Computed values

Calculations on H4CoO2F2 in C2/m with r²SCAN+rVV10 yield a cell volume per atom of 8.0 Å^3/atom. Calculations on NiPt3Si4 in P21/m (at 300 K) with DFT (r2SCAN) yield a Λ_median of heat-carrying phonons of 31 nm, a median group velocity of heat-carrying phonons of 2.2 km s⁻¹ and a thermal-conductivity-weighted median phonon lifetime of 12 ps. With r²SCAN+SOC, we obtain for positive charge carriers (holes) in half-Heusler TmNiSb (remark: The undoped crystal's own electrons and holes change the coefficient by 10 μV/K or more up to 10¹⁹ per cm³ at 600 K and up to 10²⁰ at 900 K, and the second set's often at heavier doping and lower temperature too. Those values hang on the gap, and on giving electrons and holes the same relaxation time. In the DFT code and without spin-orbit coupling, HSE06 gives these bands a gap of 0.41 eV) a thermoelectric power at 300 K and a carrier density of 1e+18 cm⁻³ of 473 μV/K, a thermoelectric power at 300 K and a carrier density of 1e+19 cm⁻³ of 282 μV/K, a thermoelectric power at 300 K and a carrier density of 1e+20 cm⁻³ of 116 μV/K and a thermoelectric power at 300 K and a carrier density of 1e+21 cm⁻³ of 31 μV/K. Calculations on Pb6WO6(BO3)2 in Cmcm with r²SCAN+rVV10 yield an energy separation between the two highest valence bands of 0.40 eV. Calculations on Sr2NbWN5 in Cmc21 (at 300 K) with DFT (r2SCAN) yield a 50% quantile of the κ_L-weighted phonon frequency distribution of 63 cm-1 and a 90% quantile of the κ_L-weighted phonon frequency distribution of 170 cm-1. Calculations on BaNi2As4 in Fddd with DFT (r2SCAN) yield a plasma frequency of 2.54 eV, an rms Fermi velocity ⟨v_F²⟩^(1/2) of 3.43 ×10⁵ m/s, an interconnect figure of merit ρλ of 28.4 ×10⁻¹⁶ Ω m², a plasma frequency along the direction where it is lowest of 2.32 eV, an ω_p,max of 2.73 eV and a figure of merit ρλ along the optimal transport axis of 24.1 ×10⁻¹⁶ Ω m². Calculations on NbFeOsAl in F-43m with DFT (r2SCAN) yield a crystal density of 10.90 g/cm^3, a decomposition energy (negative if stable) of 14 meV/atom and an energy of cohesion of 6.09 eV/atom. Calculations on CsH2F in Pmmn with r²SCAN+rVV10 yield a magnitude of C_Q(H) of 0.222 MHz, a frequency of the uppermost H NQR line of 0.167 MHz, an EFG tensor eigenvalue V_zz for F of 0.92 ×10²¹ V/m² and an electric field gradient asymmetry η at the fluorine nucleus of 0.04. With DFT (r2SCAN), we obtain for Sc3Ni7B2 in P63/mmc an imaginary part of the interband dielectric function at 0.5 eV of 60, an imaginary part of the interband dielectric function at 0.75 eV of 61, an imaginary part of the interband dielectric function at 1 eV of 51, an imaginary part of the interband dielectric function at 1.25 eV of 40, an imaginary part of the interband dielectric function at 1.5 eV of 32 and an imaginary part of the interband dielectric function at 2 eV of 21. With r²SCAN+rVV10, we obtain for C16H10N4O2 in P-1 a nitrogen 2p occupation number per atom of 3.2 and a nitrogen 2p band centre (filled states only, valence band top at zero) of -4.85 eV. Calculations on Fe3Al2B2 in Cmmm with DFT (r2SCAN) yield an RMS atomic displacement (Fe, a axis, 298 K) of 0.060 angstrom, a Fe rms displacement from equilibrium along b, ⟨u_b²⟩^(1/2), at 298 K of 0.060 angstrom, a u_rms of Fe along c at 298 K of 0.058 angstrom, an RMS atomic displacement (Al, a axis, 298 K) of 0.069 angstrom, an Al rms displacement from equilibrium along b, ⟨u_b²⟩^(1/2), at 298 K of 0.066 angstrom and a u_rms of Al along c at 298 K of 0.068 angstrom. With r²SCAN+rVV10, we obtain for F-43m GaN(110) on Pm-3m LaAlO3(110) a work of separation of 2.28 J/m^2, a minimum distance across the interface d_min of 1.86 angstrom and an interface dipole potential of 0.78 eV. With vdW-DF2, we obtain for a (100)-oriented surface of BaCuBiAs in P4/nmm (4.4 Å film) (remark: doubtful) a DOS near E_F (about ±0.2 eV) of 0.399 states/eV per atom. With SCAN+rVV10, we obtain for Sn3S4Te2 in P3m1 (-1% biaxial strain in the (0001) plane) a computed band gap of 0.00 eV. Calculations on L21 ScAu2In with r²SCAN+rVV10 yield a net magnetic moment μ of 0.00 μ_B/atom. With r²SCAN+U, we obtain for CuCr3O8 in C2/m (at 300 K) a lattice contribution to the thermal conductivity parallel to a of 3.9 W/mK, a phonon thermal conductivity along b of 4.9 W/mK and a LTC along the c-axis of 2.3 W/mK. Calculations on the Cl_O–C_O complex in beta-Ga2O3 in C2/m with PBE0 yield a (1−/1+) CTL above the VBM of 3.61 eV. Calculations on La5Pd2Ga in I4/mcm with DFT (r2SCAN) yield a lightness (L*) of 83, a CIELAB a* of -2, a CIE b* of 8 and a colour coordinate C* (CIELAB) of 8. Calculations on NdCo2B2 in I4/mmm with DFT (r2SCAN) yield a G of 98.9 GPa, a modulus of elasticity in tension of 243 GPa, a Poisson's ratio σ of 0.23, a crystal density of 7.45 g/cm^3, a bulk modulus of 147 GPa and a universal anisotropy factor A_U of 0.37. Calculations on La6CO3N2 in C2/m with DFT (r2SCAN) yield an elastic constant C46 of -1.9 GPa. With DFT (r2SCAN), we obtain for Nd2GeS in C2/c a crystal density of 6.22 g/cm^3, a decomposition energy (negative if stable) of 18 meV/atom and a density of states at the Fermi level of 0.20 per eV per atom. Calculations on Sb on Ga's site in Ga4SbAs3 in P-43m with DD-RSH-CAM (remark: further charges may be stable) yield an emission linewidth at 300 K for hole capture by the +1 charge state of 0.29 eV. Calculations on amorphous Hf56La30Si14 oxide with DFT (r2SCAN) (remark: a learned potential made the glass) yield a static k value of 18.265. Calculations on CaMgRh4 in F-43m with DFT (r2SCAN) yield a computed band gap of 0.00 eV. With HISS+SOC, we obtain for ZrNiSi2 in Pmn21 a cell volume per atom of 14.0 Å^3/atom. Calculations on CsCl-type PrCd(110) on top of cubic BP(110) with r²SCAN+rVV10 yield a minimum distance across the interface d_min of 2.50 angstrom and an interface dipole potential of -1.98 eV. With r²SCAN+rVV10, we obtain for K4BaSb2 in R-3m a net magnetic moment μ of 0.00 μ_B/atom. Calculations on AuBiAs in P3m1 with DFT (r2SCAN) yield an electronic density of states at the Fermi level N(E_F) of 0.48 per eV per atom. With r²SCAN+rVV10, we obtain for monoclinic TaS3(10-2) on top of tetragonal Hf2Si(101) a work of separation of 2.31 J/m^2, a minimum distance across the interface d_min of 2.18 angstrom and a work function difference (film minus the substrate) of 1.24 eV. With hybrid DFT (HSE06), we obtain for In2SnBr2Cl2 in C2/m a computed band gap of 2.09 eV. Calculations on Mo2SeS3 in P3m1 with r²SCAN+rVV10 yield an energy separation between the two highest valence bands of 0.44 eV. With TPSS, we obtain for rhombohedral GeTe a cell volume per atom of 26.5 Å^3/atom. Measurements on GeTe (Fm-3m) find a volume of 27.16 Å³/atom (diffraction).